First-principles data

Crystal; Space group; System; Theory; Volume per atom [Å³/atom]; experimental value
rhombohedral intermetallic TaNbCo₃Ag; R3m, rhombohedral; -; DFT-r2SCAN; 13.6; -
monoclinic intermetallic NiPd₂CuSn₄; C2/m, monoclinic; -2.4% strain applied along the [001] axis; DFT-HSE06; 18.9; -
monoclinic Sr₂LaVO₃N₂; P2₁/c, monoclinic; -; DFT-r2SCAN; 15.0; -
ω-WB₂; -; -; r2SCAN+rVV10; 9.1; volume = 8.91 Å³/atom (diffraction)
rhombohedral Sn₂TiSiO₆; R3, rhombohedral; -; r2SCAN+rVV10; 14.3; -
BiAsN; C2/m; -; r2SCAN+rVV10; 28.2; -
Ni8Rh2Zn; C2/m; -; DFT-r2SCAN; 11.4; -
tetragonal intermetallic Ti₂MoCu; P4/mmm, tetragonal; -; DFT-r2SCAN; 15.1; -
AlW3; P4/mmm; -; DFT-HSE06; 15.4; -
rhombohedral cadmium mercury sulfide (CdHgS₂); R3m, rhombohedral; -; DFT-HSE06; 25.7; -
cubic intermetallic ScIr₂Ga; Fm3̄m, cubic; (110) biaxial strain, ε = -2%; SCAN+rVV10; 14.2; -
gamma-SeO₂; -; -; r2SCAN+D3(BJ); 14.1; SeO2 (P42/mbc): volume = 14.75 Å³/atom (286 K, diffraction)
trigonal MgZn₅Se₂Te₄; P3m1, trigonal; (0001) biaxial strain, ε = +2.4%; PET-OMat-S (machine-learned potential); 29.3; -
cubic copper nickel scandium oxide (Cu₃Ni₄ScO₁₂); Im3̄, cubic; -; DFT-r2SCAN; 9.0; -
AuI; P42/ncm; -; DFT-HSE06; 41.2; volume = 32.48 Å³/atom (diffraction)
orthorhombic intermetallic BaNi₂In₅; Immm, orthorhombic; -; DFT-r2SCAN; 22.9; -